Computed values

[r²SCAN+rVV10] monoclinic Co3RhTe8 (space group C2/m): colour CIELAB (L*) = 79, colour CIELAB (a*) = -4, colour CIELAB (b*) = 2, colour CIELAB (C*) = 5
[r2SCAN meta-GGA] tetragonal Sr2Rh4PtSn3 (space group P-4m2): width of hyperbolic range = 0.00 eV, mean interband ε2 from 800 to 2500 nm = 39
[r2SCAN meta-GGA] tetragonal Mg2TiO4 (space group P4_122): rms displacement along one axis at 298 K (Mg) = 0.071 Å, rms displacement along one axis at 298 K (Ti) = 0.065 Å, rms displacement along one axis at 298 K (O) = 0.070 Å
[r2SCAN meta-GGA] monoclinic Al4Pu4O11 (space group Pm): formation energy = -3.27 eV/atom
[r²SCAN+rVV10] CuPt2F12 (space group P-1): elastic constant (C45) = 2.3 GPa, elastic constant (C46) = -1.4 GPa, elastic constant (C56) = -5.8 GPa
[AMSET without the carriers' screening of phonons (r²SCAN's bands fitted to HSE06's, with spin-orbit coupling)] orthorhombic Mg2CdTeSe2 (space group Cmc2_1): share of polar phonons in the pure crystal's scattering of electrons at 600 K = 96 %, ratio of the best axis's peak power factor with electrons at 600 K by AMSET to the worst axis's at that doping = 1.1, peak power factor with electrons at 600 K by AMSET along the best axis = 3.5 μW/(cm K²), conductivity with 10¹⁹ electrons per cm³ at 600 K by AMSET = 93 S/cm, mobility with 10¹⁹ electrons per cm³ at 600 K by AMSET = 58 cm²/(V s)
[r2SCAN meta-GGA] D03 Fe3Co: mean energy of a set of vacancies = 1.91 eV
[r²SCAN+rVV10] BiCuS2 (001) [Pnma]/GaSb (100) [F-43m]: work of separation = 0.53 J/m², shortest distance across = 2.37 Å
[r2SCAN meta-GGA] Nowotny–Juza LiZnP (remark: without LO-TO splitting): highest zone-center phonon = 377 cm-1 [observed: highest zone-centre phonon 363 cm⁻¹ (Raman scattering)]
[r²SCAN+rVV10] amorphous 30.7Al2O3–47.1HfO2–22.2WO3 (mol%) (remark: a learned potential made the glass): electronic dielectric constant = 3.65, static dielectric constant = 13.8
[r²SCAN+rVV10] triclinic C10H26Cl2MgN6O8 (space group P-1): formation energy = -0.67 eV/atom
[r2SCAN meta-GGA] hexagonal La3WO6Cl3 (space group P6_3/m), at a temperature of 300 K: lattice thermal conductivity within one 100 nm grain (a) = 1.6 W/(m K), lattice thermal conductivity within one 100 nm grain (b) = 1.6 W/(m K), lattice thermal conductivity within one 100 nm grain (c) = 4.0 W/(m K)
[r²SCAN+rVV10] tetragonal CdZnTe2 (space group I-42d), at a temperature of 300 K: median free path (heat carriers) = 170 nm, median speed (heat carriers) = 1.8 km/s, median lifetime (heat carriers) = 82 ps
[r2SCAN meta-GGA] monoclinic Ti10VSb5 (space group C2), neutral Va_Sb center (next to 8 Ti and 2 V), supercell size: 32 atoms (remark: doubtful: the average over energy may be far from the value at the Fermi level itself, and can even change the other way): density of states within about 0.4 eV of the Fermi level = 0.970 states/eV per atom
[r²SCAN+U] monoclinic MnFe(PO4)2 (space group P2_1/m): gap slope with pressure = 0.3 meV/GPa, computed gap slope with log volume = -0.02 eV, computed least direct gap slope with log volume = -0.02 eV, log moment slope with log volume = 0.09, hydrostatic bulk modulus = 60.9 GPa
[r2SCAN meta-GGA] tetragonal Ti2PdSn (space group I4/mmm): site moments (Ti) = 0.87 μB, site moments (Pd) = 0.08 μB, site moments (Sn) = -0.03 μB